Q: What does DFT (r2SCAN) give for wurtzite-derived Mg$_{2}$PN$_{3}$?
A: The atomic volume is 10.8 A^3/atom.
In experiments on it, the volume is 10.87 Å³/atom (diffraction).

Q: What does vdW-DF3-opt2 give for MoSi2-type Ti$_{2}$Pd (space group I4/mmm) (+0.75% biaxial strain in the (110) plane)?
A: The atomic volume is 15.9 A^3/atom.
In experiments on unstrained Ti2Pd (I4/mmm), the volume is 16.00 Å³/atom (diffraction).

Task: estimate the DFT (r2SCAN) result for ZnBe3O4 (space group Pmn21).
Answer: atomic volume 7.9 A^3/atom

Task: estimate the BEEF-vdW result for MgMoN$_{2}$ (space group P6$_{3}$/mmc) (+2% uniaxial strain along [0001]).
Answer: atomic volume 10.0 A^3/atom
Experiment gives unstrained MgMoN2 (P63/mmc) a volume of 9.68 Å³/atom (298 K, diffraction).